In the lab, Pt2Al3 (P-3m1) shows a = 4.207, c = 5.173 Å (Ni2Al3 type, powder XRD with LaB6 standard). We ran vdW-DF2 on trigonal Pt₂Al₃ [P3̄m1, No. 164] and found that its lattice constant a is 4.308 Å and its lattice constant c is 5.404 Å. When monoclinic CsAgAu₂Se₂ [C2/m, No. 12] (+0.8% biaxial strain in the (001) plane) is calculated with hybrid DFT (HSE06), the lattice constant a is 10.39 Å, the unit cell dimension b is 6.618 Å, the lattice constant c is 6.109 Å, the theoretical density is 6.284 g cm⁻³, the mean nearest-neighbor separation is 2.681 Å and the minimum distance from Ag to its nearest neighbors is 2.526 Å. When BaZn2As2 (Pnma) is measured, a = 10.01, b = 4.246, c = 10.91 Å (diffraction, on the paper's own axes). When alpha-BaZn₂As₂ is calculated with LAK, the lattice constant a is 10.246 Å, the unit cell dimension b is 4.303 Å and the lattice constant c is 11.044 Å. Experiment gives Ni3In (Pm-3m) a = 3.75 Å (powder). When cubic Ni₃In [Pm3̄m, No. 221] is calculated with DFT (r2SCAN), the lattice constant a is 3.699 Å, the theoretical density is 9.546 g cm⁻³, the mean nearest-neighbor separation is 2.615 Å, the minimum distance from In to its nearest neighbors is 2.615 Å and the longest In bond length in the first coordination shell is 2.615 Å. Experimentally, InCl3 (C2/m) at ambient pressure has a density of 3.46 g/cm³ (298 K). When rhombohedral indium(III) chloride (InCl₃) [R3̄, No. 148] (at 3 GPa) is calculated with r²SCAN+D3(BJ), the lattice constant a is 6.228 Å, the lattice constant c is 16.75 Å, the theoretical density is 3.917 g cm⁻³, the mean nearest-neighbor separation is 2.507 Å and the average In-site bond length (6 nearest neighbors) is 2.507 Å. We ran rev-vdW-DF2 on SrGeO3 [Pm-3m] and found that its lattice constant a is 3.826 Å. When Pd_{Cu} in cubic MgPtCuIn [F4̄3m, No. 216] (1 in 8) is calculated with DFT (r2SCAN), the lattice constant a is 6.385 Å, the mean dopant–neighbour distance over the 8 closest atoms is 2.769 Å and the change in average atomic volume is 0.336 %. When monoclinic HfZr₅TiN₇ [Cm, No. 8] is calculated with DFT (r2SCAN), the lattice constant a is 5.553 Å, the unit cell dimension b is 3.205 Å and the lattice constant c is 18.40 Å.